Calculated properties

compound; symmetry; system; theory; remark; result; experiment
NaCr(SO₄)₂; C2/m, #12; -; r2SCAN+U; -; ρ 3.07 g/cm^3; -
ZrTe2; -; sheet, two layers, parallel, Te over Te; LDA (VWN); -; electronic density of states near the Fermi level (within about 0.2 eV) 0.330 states/eV per atom; -
zinc-blende ZnTe (110); -; thickness t = 19.3 Å; GGA-PBEsol; -; VBM depth below vacuum 5.1 eV; surface ionisation energy = 5.76 eV ((110) face)
LaPd₂Pt; P4/mmm, #123; -; r²SCAN; -; atomic volume 19 Å3/atom; -
GeSb2Se2Te2; Imm2; -; GGA-PBE; -; atomic volume 31 Å3/atom; -
epsilon-dititanium nitride; P4₂/mnm, #136; -; GGA-PBE; -; electronic density of states near the Fermi level (within about 0.2 eV) 0.479 states/eV per atom; -
CaF2-type cobalt disilicide; -; -; PW91; -; "electronic density of states near the Fermi level (within about 0.2 eV) 0.340 states/eV per atom; average band velocity magnitude at E_F 7.490 10⁵ m/s"; -
K2PbH2S3; C2; -; r²SCAN; -; formation energy -0.8 eV per atom; -
Sr₄Se₃O; Pm-3m, #221; -; GGA-PBEsol; -; bulk elastic modulus 50 GPa; -
RbNaI₂; R-3m, #166; -; r²SCAN; -; formation energy -1.6 eV per atom; -
LaYO3; P3m1; +1.5% biaxial strain in the (10-10) plane; HSE06@PBE; -; calculated electronic band gap 5.9 eV; -
wurtzite zinc oxide; -; under 4 GPa; B3LYP; -; calculated electronic band gap 3.0 eV; ZnO (wurtzite, P63mc) at ambient pressure: band gap = 3.37 eV (bulk)
LaAsO₃; Pm-3m, #221; -; HSE06 with spin-orbit coupling; -; "HSE06 band gap including spin–orbit coupling 0.00 eV; E_inv (HSE06, negative for inverted bands) -1.68 eV; topological energy gap from the HSE06 hybrid functional 0.00 eV"; -
Na2NiPdF6; R3; -; r2SCAN+U; -; calculated direct gap E_g^dir 2.31 eV; -
Pb2Bi4Sb2Te11; R3m; -; HSE; -; calculated direct gap E_g^dir 0.83 eV; -
HfZr₂N₃; P-3m1, #164; -; DFT-LDA; -; bulk elastic modulus 290 GPa; -
Mn₂CrTi₂N₅; R3m, #160; -; r2SCAN+rVV10; -; "ρ 5.32 g/cm^3; decomposition energy (negative if stable) 52 meV per atom; cohesive energy (E_coh) 5.66 eV per atom"; -
antifluorite sodium selenide; -; +1% biaxial strain parallel to (001); GW (G0W0 from PBE); -; calculated electronic band gap 3.6 eV; -
SrCaAu₂Si₂; P-3m1, #164; -; r²SCAN; -; atomic volume 23 Å3/atom; -
CaHg₂Ge₂; I4/mmm, #139; -; r²SCAN; -; formation energy -0.2 eV per atom; -
Sn₂ZnO₃; P-3m1, #164; -; SevenNet-l3i5 (machine-learned potential); -; atomic volume 14 Å3/atom; -
Cs3NiO2(CO3); P-1; -; r2SCAN+U; -; "ρ 4.15 g/cm^3; decomposition energy (negative if stable) 24 meV per atom"; -
Cs₂TlSrBr₅; P2₁, #4; -; r²SCAN; -; formation energy -1.9 eV per atom; -
SrFeO4; I41/a; -; r2SCAN+U; -; formation energy -1.6 eV per atom; -
NaS₄I; I4₁/amd, #141; -; GGA-PBE; doubtful: it includes the strain energy of another functional's geometry; formation energy -0.1 eV per atom; -
NaZr₂AsTe₂; R-3m, #166; -; anisotropic Eliashberg theory in PBEsol; -; superconducting critical temperature T_c (anisotropic Migdal–Eliashberg) 0.6 K; -
hexacelsian (barium aluminosilicate); P-3c1, #165; -; GGA-PBEsol; -; ρ 3.29 g/cm^3; BaAl2Si2O8 (barium feldspar, C2/c): density = 3.37 g/cm³
Cu₂MoSe₄; I-42m, #121; -; r²SCAN; -; magnetic moment 0.0 μB/atom; -
NaAlV2O7; P21/c; -; r²SCAN; -; atomic volume 14 Å3/atom; -
Sc₃PtAu₂In₃; P-62m, #189; ISPIN = 1; r²SCAN; -; "shear modulus 49 GPa; modulus of elasticity in tension 129 GPa"; -
rhombohedral sodium niobate; R3c, #161; -; PET-OMAD-S (machine-learned potential); -; "VRH shear modulus G 52.55 GPa; VRH-averaged elastic modulus E 136.2 GPa; stiffness matrix element C11 203.9 GPa; stiffness matrix element C12 72.74 GPa; stiffness matrix element C13 64.25 GPa; stiffness matrix element C33 190.1 GPa"; -
LaMg2Sb2; P-3m1; -; r²SCAN; -; "ρ 4.92 g/cm^3; decomposition energy (negative if stable) 9 meV per atom; cohesive energy (E_coh) 3.35 eV per atom; density of states at the Fermi level 0.41 per eV per atom"; -